olivine-type calcium thiosilicate, Na dopant on a Ca site by the study of a defect (r2SCAN+rVV10, against HSE06's band edges, with one trapped carrier's self-interaction removed) -> formation energy of the defect with the Fermi level at mid-gap, under growth conditions that favour it -0.17 eV
GaIn3Se4 (P3m1), -2.4% axial strain along [11-20] at fixed cross-section by rev-vdW-DF2 -> hole effective mass mh* harmonically averaged over directions 0.103 m₀, energy relative to the unstrained structure 3.698 meV/atom, longitudinal stress in uniaxial tension (+) or compression (−) -1.699 GPa
V2KBr6 (C2/m) by r2SCAN+U+rVV10 -> Pugh's ductility index (B/G) 2.15, longitudinal acoustic velocity 2.95 km s⁻¹, speed of sound (transverse waves) 1.58 km s⁻¹, Debye velocity 1.76 km s⁻¹, Debye temperature 168 K, minimal lattice thermal conductivity (k_min) 0.35 W/(m K)
Zn2Zr4O (C2/m) by r2SCAN with the coupling to phonons -> Sommerfeld constant from r2SCAN with any spin-orbit coupling correction included 26.49 mJ/(mol K²)
MnNiAl2 (P4/mmm) by DFT (r2SCAN) -> logarithmic volume derivative of the magnetic moment 1.38, bulk modulus (K) 125 GPa
L21 InAg2Y by DFT (r2SCAN) -> bulk modulus 86 GPa
La0.75Mg0.25CoGe (P4/nmm), random alloy by DFT (r2SCAN) -> heat of formation -0.47 eV/atom
CuNd2CsSe4 (Cmcm) by r2SCAN+rVV10 shifted to the HSE06 gap (remark: 4f levels left out) -> calculated optical absorption onset relative to Eg 1.21 eV, direct absorption onset at α = 10 μm⁻¹ 3.10 eV, coefficient of direct absorption for 589 nm light 0.98 per μm, ideal PCE at 0.5 μm absorber thickness (direct transitions only) 14.5 %
CuNa2As (Cmcm) by Boltzmann equation in r2SCAN+rVV10 -> relative coherence contribution to the lattice thermal conductivity at 300 K (BTE, r2SCAN) 6.65 %, lattice thermal conductivity anisotropy ratio κ_max/κ_min at 300 K (BTE, r2SCAN) 1.54, minimum principal component of κph(300 K) from the BTE at the r²SCAN level 1.98 W/(m K), mean phonon Γ/ω at 300 K (r2SCAN BTE) 2.45 %, average κL at 300 K (BTE, r2SCAN) 2.37 W/(m K)
Ru3V2Si (Cmmm) by r2SCAN + SOC -> magnetocrystalline anisotropy coefficient 0.028 MJ/m³, magnetocrystalline anisotropy (MCA) 0.0091 meV per magnetic atom, spin-only magnetisation 0.24 T
CaTi2Pt2 (I4/mmm) by DFT (r2SCAN) -> lowest ω_opt(Γ) (< 0 if imaginary) 110.3 1/cm
SrAg4Cd (P-6m2) by DFT-PBEsol -> shear modulus of elasticity 28 GPa, elastic modulus (E) 74 GPa
Bi2NdO4I (P4/mmm), at a temperature of 600 K by DFT (r2SCAN) -> median MFP of heat-carrying phonons 7.5 nm, median velocity of the phonons responsible for heat conduction 2.0 km s⁻¹, median phonon lifetime (heat-carrying modes) 4.6 ps
CsGeIBr2 (P4/mmm) by r2SCAN+rVV10 -> calculated band gap Eg 0.39 eV
Cu2CdSnTe4(101) (I-42m) on CsPbBr3(010) (Pnma) by r2SCAN+rVV10 -> work of separation 0.367 J m⁻², d_min (film–substrate) 2.43 Å, interfacial dipole 0.281 eV
MoTeSe/InSe bilayer by r2SCAN+rVV10 -> adhesion energy 14.4 meV Å⁻², interlayer distance d 3.49 Å, interfacial dipole -0.00232 eV
barium hexafluorotitanate (BaTiF6) (R-3m), Ta dopant on a Ti site by DD-RSH-CAM (remark: further charges may be stable) -> (+1/0) charge transition level above the VBM 7.92 eV, (+1/0) charge transition level below the CBM 2.67 eV
LaAsTe (Pnma) by r2SCAN + SOC (remark: The undoped crystal's own electrons and holes change the coefficient by 10 μV/K or more up to 10¹⁸ per cm³ at 300 K, up to 10¹⁹ at 600 K and up to 10²⁰ at 900 K, and the second set's often at heavier doping and lower temperature too. Those values hang on the gap, and on giving electrons and holes the same relaxation time. r2SCAN usually makes a gap too narrow. HSE06 gives these bands a gap of 0.39 eV) -> Seebeck coefficient at zero doping and T = 300 K -59 uV/K, Seebeck coefficient at zero doping and T = 600 K -18 uV/K, Seebeck coefficient at zero doping and T = 900 K -5 uV/K
La2Se3 (P-3m1) by r2SCAN+rVV10 -> convex hull distance ΔE_hull 98 meV/atom, atomization energy per atom 5.57 eV/atom, density ρ 5.72 g/cm^3; vs experiment: La2Se3 (I-43d): cohesive energy = 5.11 eV per atom (heats of formation), density = 6.32 g/cm³
GaZn3YBaO7 (P63mc) by a hybrid's calculation of manganese's light (HSE06 ΔSCF on r2SCAN+U's structure, scaled to measurement) -> Mn²⁺ emission energy 2.11 eV
TiTaMnFe (P4mm) by DFT (r2SCAN) -> ωp 3.21 eV, rms band velocity at the Fermi level 4.40 ×10⁵ m/s, ρ0 × λ 23.0 ×10⁻¹⁶ Ω m², minimum plasma energy ħω_p 2.66 eV, ωp,max 3.45 eV, resistivity–mean free path product along the best axis 19.7 ×10⁻¹⁶ Ω m²
Na4VO5H (Pnma) by DFT (r2SCAN) -> b-axis hole effective mass 12 m₀, mh* along a 18 m₀, effective hole mass along the crystallographic c axis 20 m₀
Ca3LaFe8As8 (P4/mmm) by DFT (r2SCAN) -> shear modulus of elasticity 26 GPa, elastic modulus (E) 69 GPa
GaRuMg (Amm2) by DFT (r2SCAN) -> unscreened plasma energy of the conduction electrons 4.28 eV, lowest bare plasma energy over all polarisations 4.08 eV, lowest plasmon frequency 17.52 eV, solar absorptance αs (opaque) 49 %, light transmittance τv of a 10 nm layer 31 %, bandwidth of hyperbolic dispersion 0.00 eV
TlLiGeF6 (P312) by hybrid DFT (HSE06) -> calculated minimum vertical gap between the valence and conduction bands 6.44 eV, calculated energy gap including spin-orbit interaction 6.00 eV, calculated min. direct gap (incl. SOC) 6.12 eV
Au3SbS3 (R3c) by DFT (r2SCAN) -> average longitudinal optical (LO) phonon energy 18 meV
Ag2Nb4O11 (Cc) by DFT (r2SCAN) -> heat of formation -2.42 eV/atom
GaMnPdBa (R3m) by DFT (r2SCAN) -> net magnetic moment μ 1.00 μ_B/atom
PdYAs (Pnma) by r2SCAN + SOC (remark: The undoped crystal's own electrons and holes change the coefficient by 10 μV/K or more up to 10¹⁹ per cm³ at 300 K, up to 10²⁰ at 600 K and up to 10²⁰ at 900 K, and the second set's often at heavier doping and lower temperature too. Those values, of which some even have their sign reversed, hang on the gap, and on giving electrons and holes the same relaxation time. r2SCAN can close a real gap. HSE06 gives these bands a gap of 0.02 eV) -> thermopower of the undoped material at 300 K assuming DOS-proportional scattering 36 uV/K, thermopower of the undoped material at 600 K assuming DOS-proportional scattering 61 uV/K, thermopower of the undoped material at 900 K assuming DOS-proportional scattering 65 uV/K
Sc2S2Se (Immm) by DFT (LDA) -> lowest ω_opt(Γ) (< 0 if imaginary) 70.35 1/cm
BiLaO3 (Pnma) by DFT (r2SCAN) -> mean Bader basin volume V_Bader of La 18.8 Å^3, mean Bader basin volume V_Bader of Bi 20.4 Å^3, mean Bader basin volume V_Bader of O 15.6 Å^3
CrCu2S4 (I-42m) by r2SCAN+rVV10 and r2SCAN -> max. thickness-shear k² 0.6 %, maximum effective transverse piezoelectric coefficient e31,f 0.09 C/m², largest energy harvesting figure of merit e31,f²/ε 0.1 GPa